formula  symmetry  case  method  remark  result  expt.
FeMn2Ge3(001) surface  Cmmm, No. 65  terminated by a half-occupied layer of Ge over Mn2FeGe  DFT (r2SCAN)  -  moment within spheres of topmost atoms (Fe) 2.02 μB  -
Y8P3NS4  R-3m  -  DFT (r2SCAN)  -  elastic constant (C11) 187 GPa; elastic constant (C12) 48.4 GPa; elastic constant (C13) 62.6 GPa; elastic constant (C33) 162 GPa; elastic constant (C44) 81.7 GPa; elastic constant (C14) -21.6 GPa  -
UPTe  P4/nmm  -  hybrid DFT (HSE06)  doubtful: it relaxed to a cell whose proportions differ from the given one's by over 8%  volume 24.2 Å³ per atom  UPTe (I4/mmm): volume = 23.85 Å³/atom (diffraction)
Ca4Pt3Ag  Pmm2  -  DFT (r2SCAN)  -  colour CIELAB (L*) 75; colour CIELAB (a*) 4; colour CIELAB (b*) 0.00; colour CIELAB (C*) 4  -
ordered NaAl0.5Ga0.5S2  C2, No. 5  -  DFT (PBEsol)  -  elastic Debye temperature 318.0 K  -
film of YSi(010) on SnS2(0001)  -  -  r2SCAN+rVV10  this method failed a lab check: work of separation  work of separation 1.89 J/m²  -
RuMg2LiH7  P63/mmc, No. 194  free holes  r2SCAN + SOC  The holes are so heavy that they may hop rather than move in bands, which the calculation assumes  Seebeck coefficient at 600 K (doping 1e+18 per cm³) 843 μV/K; Seebeck coefficient at 600 K (doping 1e+19 per cm³) 644 μV/K; Seebeck coefficient at 600 K (doping 1e+20 per cm³) 446 μV/K; Seebeck coefficient at 600 K (doping 1e+21 per cm³) 250 μV/K  -
Mn4ZnGa3Ge4  Amm2  -  DFT (PBEsol)  -  volume 14.4 Å³ per atom  -
Zn4Cu2Cd  I4/mmm, No. 139  -  DFT (PBEsol)  -  calculated band gap 0.00 eV  -
Ti2Co5SiB2  P4/mbm  -  DFT (r2SCAN)  -  field gradient Vzz (B) 0.05 ×10²¹ V/m²; field gradient's asymmetry (B) 0.83; quadrupole coupling size (B) 0.050 MHz; highest NQR line (B) 0.027 MHz  -
Hf2Y2N3  R-3m, No. 166  -  r2SCAN+rVV10  the magnetic order is undecided  magnetic moment 0.00 μB per atom  -
amorphous 74SnO2–10.5Ga2O3–15.5ZnO (mol%)  -  -  r2SCAN+rVV10  a learned potential made the glass  harmonic heat capacity (100 K) 0.168 J/(g K); harmonic heat capacity (150 K) 0.250 J/(g K); harmonic heat capacity (200 K) 0.315 J/(g K); harmonic heat capacity (250 K) 0.364 J/(g K); harmonic heat capacity (300 K) 0.400 J/(g K); harmonic heat capacity (400 K) 0.446 J/(g K)  -
C10H14B2CdCl4N2O4  P-1, No. 2  free holes  HSE06 + SOC  -  Seebeck coefficient at 300 K (doping 1e+18 per cm³) 707 μV/K; Seebeck coefficient at 300 K (doping 1e+19 per cm³) 509 μV/K; Seebeck coefficient at 300 K (doping 1e+20 per cm³) 311 μV/K; Seebeck coefficient at 300 K (doping 1e+21 per cm³) 116 μV/K  -
In2Te5(I)  Cc  -  r2SCAN + SOC  The undoped crystal's own electrons and holes change the coefficient by 10 μV/K or more up to 10¹⁸ per cm³ at 900 K, and the second set's often at heavier doping and lower temperature too. Those values hang on the gap, and on giving electrons and holes the same relaxation time. r2SCAN usually makes a gap too narrow. HSE06 gives these bands a gap of 1.22 eV  undoped Seebeck coefficient with scattering by density of states (600 K) -705 μV/K; undoped Seebeck coefficient with scattering by density of states (900 K) -474 μV/K  -
ordered Ge0.25Si0.75  P-4m2, No. 115  2 GPa  DFT (PBEsol)  -  lowest optical phonon at the zone centre (negative if imaginary) 108.9 cm⁻¹; mean lattice thermal conductivity at 300 K 71.90 W/(m K); lattice thermal conductivity across the c axis at 300 K 75.29 W/(m K); mean lattice thermal conductivity at 300 K with a single isotope of each element 79.38 W/(m K)  Ge0.25Si0.75 (alloy, amorphous): thermal conductivity = 0.76 W/(m K) (film, differential 3-omega), thermal conductivity = 0.76 W/(m K) (298 K, sputtered film, out-of-plane)
Co16ReTi7Ge8  Fm-3m, No. 225  -  DFT (r2SCAN)  -  volume 12.3 Å³ per atom  -